Simulation summary

MgS2O7 [P-1], at T = 300 K | DFT (r2SCAN) | frequency ω at which the normalized cumulative κ_L reaches 50% 61 1/cm
ordered Al0.5Ga1.5NP [P3m1] | LAK | theoretical band gap 0.00 eV
Hf3SnO8 [P1] | DFT (r2SCAN) | magnetization M 0.00 μ_B/atom
BN [P63mc], temperature: 300, grain: 20 | DFT (r2SCAN) | lattice contribution to the c-axis thermal conductivity at 300 K from Boltzmann transport theory at the r2SCAN level 133.71 W/mK; vs measured: BN (P63/mmc): thermal conductivity = 4.8 W/(m K) (along c, 295 K, time-domain thermoreflectance)
Ta3Nb6Pt [P21/m] | DFT (r2SCAN) | plasma energy 3.61 eV | root-mean-square Fermi velocity 3.19 ×10⁵ m/s | ρ_0λ product 13.4 ×10⁻¹⁶ Ω m² | ħω_p,min 3.10 eV | largest principal plasma frequency 4.15 eV | resistivity–mean free path product along the best axis 10.9 ×10⁻¹⁶ Ω m²
Co2Mn3O8 [Pmn21] | r2SCAN+U | hydrostatic pressure coefficient of the energy gap 6.3 meV/GPa | theoretical change in band gap per unit volumetric strain -1.01 eV | theoretical volume deformation potential of the minimum direct band gap -1.07 eV | logarithmic volume derivative of the magnetic moment 0.35 | bulk modulus 161 GPa
HfTaNi6 [P-6m2] | PET-OMat-S (machine-learned potential) | frequency of the lowest Γ-point optical mode (negative values denote imaginary frequencies) 94.39 1/cm
LaRh2IrGa4 [R-3m] | DFT (r2SCAN) | absorption cross section per particle volume (C_abs/V) for a small sphere immersed in water, 400 to 700 nm 17 μm²/μm³ | absorption cross section per particle volume (C_abs/V) for a small sphere immersed in water, 700 to 1350 nm 6.6 μm²/μm³
URu2Si2 [I4/mmm] | DFT (PBE) (remark: in its own antiferromagnetic order) | magnetization M 0.00 μ_B/atom
TbAl3Cl12 [P3112], (10-12) slab, Cl-terminated, with 2 Cl beneath and, on the other side, Cl-terminated, with Cl and 2 Cl beneath | r2SCAN+rVV10 | mean surface energy γ 0.21 J/m² | filled surface-state position with respect to the VB maximum 1.03 eV | energy of the lowest unoccupied surface state below the CBM 0.61 eV | mean direction-averaged surface stress (tensile positive) 0.0 N/m
ZrNbB2 [Amm2] | DFT (r2SCAN) | magnetization M 0.00 μ_B/atom
Sr2Au [Cmc21] | DFT (r2SCAN) | E above hull 21 meV per atom | E_coh per atom 2.91 eV/atom | mass per unit volume 5.50 g/cc | DFT+SOC formation energy -0.570 eV/atom